DFT results

Ru$_2$Si$_3$ [#60] / r2SCAN / volume: 14 A^3/atom [measured: volume 13.45 Å³/atom (diffraction)]
Pd4AuAl [P-1] / r2SCAN / volume: 15 A^3/atom
RaS$_2$ [#15], biaxially strained by -0.8% in the (001) plane / r2SCAN / volume: 32 A^3/atom
Ni$_2$GeSi [#129], biaxially strained by +3% in the (001) plane / r2SCAN / volume: 13 A^3/atom
BaRhPd$_2$Ga$_4$ [#166] / r2SCAN / volume: 19 A^3/atom
TiSb [Cmcm] / r2SCAN / volume: 20 A^3/atom [measured: TiSb (P63/mmc): volume 22.91 Å³/atom (diffraction)]
barium hafnium iridium oxide (Ba2HfIrO6) [No. 166] / r2SCAN / volume: 14 A^3/atom
Zr2WAu [P4/mmm] / rev-vdW-DF2 / volume: 19 A^3/atom